Measurements on GeP (C2/m) find a heat capacity of 44.36 J/(mol K) (298.15 K, low-temperature calorimetry). GeP (P4/mmm) was studied in a learned potential, harmonic, at constant volume, on a structure that the potential relaxed and DFT didn't, where its harmonic vibrational heat capacity at T = 298 K using a machine-learning force field (MLFF) equals 45.6 J/(mol K).
Within a learned potential, harmonic, at constant volume, on a structure that the potential relaxed and DFT didn't, Li2MgH4 (I4/mmm) is found to have a harmonic vibrational heat capacity at T = 298 K using a machine-learning force field (MLFF) of 89.6 J/(mol K).
When Na3PO4 (tetragonal, P-421c) is measured, the heat capacity is 153.47 J/(mol K) (298 K). Na3PO4 (Ccc2) was studied in a learned potential, harmonic, at constant volume, on a structure that the potential relaxed and DFT didn't, where its harmonic vibrational heat capacity at T = 298 K using a machine-learning force field (MLFF) equals 146.4 J/(mol K).
Within a learned potential, harmonic, at constant volume, on a structure that the potential relaxed and DFT didn't, TcW5Ti2 (P4/mmm) is found to have a harmonic vibrational heat capacity at T = 298 K using a machine-learning force field (MLFF) of 186.4 J/(mol K).
Sc7Zr3Si6 (P-62m) was studied in PET-MAD, harmonic, at constant volume, on a structure that the potential relaxed and DFT didn't, where its harmonic vibrational heat capacity at T = 298 K using a machine-learning force field (MLFF) equals 365 J/(mol K).
Within a learned potential, harmonic, at constant volume, on a structure that the potential relaxed and DFT didn't, VTaAg2O6 (Pc) is found to have a harmonic vibrational heat capacity at T = 298 K using a machine-learning force field (MLFF) of 198 J/(mol K).
Pb3Cd2 (I4/mmm) was studied in a learned potential, harmonic, at constant volume, on a structure that the potential relaxed and DFT didn't, where its harmonic vibrational heat capacity at T = 298 K using a machine-learning force field (MLFF) equals 124.0 J/(mol K).
Measurements on CoLaO3 (R-3c) find a heat capacity of 106 J/(mol K) (298 K). Within PET-OMat, harmonic, at constant volume, on a structure that the potential relaxed and DFT didn't, CoLaO3 (P-1) is found to have a harmonic vibrational heat capacity at T = 298 K using a machine-learning force field (MLFF) of 106.0 J/(mol K).
Within PET-MAD, harmonic, at constant volume, on a structure that the potential relaxed and DFT didn't, InSiI5 (C2/c) is found to have a harmonic vibrational heat capacity at T = 298 K using a machine-learning force field (MLFF) of 166.6 J/(mol K).
NbSrKO4 (P4/nmm) was studied in a learned potential, harmonic, at constant volume, on a structure that the potential relaxed and DFT didn't, where its harmonic vibrational heat capacity at T = 298 K using a machine-learning force field (MLFF) equals 143.5 J/(mol K).
LiAlGe (F-43m) was studied in a learned potential, harmonic, at constant volume, on a structure that the potential relaxed and DFT didn't, where its harmonic vibrational heat capacity at T = 298 K using a machine-learning force field (MLFF) equals 65.4 J/(mol K).
Within a learned potential, harmonic, at constant volume, on a structure that the potential relaxed and DFT didn't, KAsF6 (R3m) is found to have a harmonic vibrational heat capacity at T = 298 K using a machine-learning force field (MLFF) of 155.2 J/(mol K).
Within a learned potential, harmonic, at constant volume, on a structure that the potential relaxed and DFT didn't, AuBaHS (R3m) (element: Ba) is found to have a harmonic vibrational heat capacity at T = 298 K using a machine-learning force field (MLFF) of 78.4 J/(mol K).
In the lab, Al2CaO4 (P21/c) shows a heat capacity of 120.5 J/(mol K) (300 K). Al2CaO4 (P63) was studied in a learned potential, harmonic, at constant volume, on a structure that the potential relaxed and DFT didn't, where its harmonic vibrational heat capacity at T = 298 K using a machine-learning force field (MLFF) equals 118.3 J/(mol K).
Rh2NaAs2 (I4/mmm) (element: Na) was studied in PET-MAD, harmonic, at constant volume, on a structure that the potential relaxed and DFT didn't, where its harmonic vibrational heat capacity at T = 298 K using a machine-learning force field (MLFF) equals 118.0 J/(mol K).
BiRbO3 (Pm-3m) was studied in a learned potential, harmonic, at constant volume, on a structure that the potential relaxed and DFT didn't, where its harmonic vibrational heat capacity at T = 298 K using a machine-learning force field (MLFF) equals 109.0 J/(mol K).
Within a learned potential, harmonic, at constant volume, on a structure that the potential relaxed and DFT didn't, Ag2KAs (P4/nmm) is found to have a harmonic vibrational heat capacity at T = 298 K using a machine-learning force field (MLFF) of 96.8 J/(mol K).
Within a learned potential, harmonic, at constant volume, on a structure that the potential relaxed and DFT didn't, Au3Na2Si (R-3m) (element: Si) is found to have a harmonic vibrational heat capacity at T = 298 K using a machine-learning force field (MLFF) of 143.4 J/(mol K).
Within a learned potential, harmonic, at constant volume, on a structure that the potential relaxed and DFT didn't, Ca4Ge3Si2O14 (P321) is found to have a harmonic vibrational heat capacity at T = 298 K using a machine-learning force field (MLFF) of 402 J/(mol K).
Within a learned potential, harmonic, at constant volume, on a structure that the potential relaxed and DFT didn't, fluoroperovskite CaCsF3 is found to have a harmonic vibrational heat capacity at T = 298 K using a machine-learning force field (MLFF) of 113.5 J/(mol K).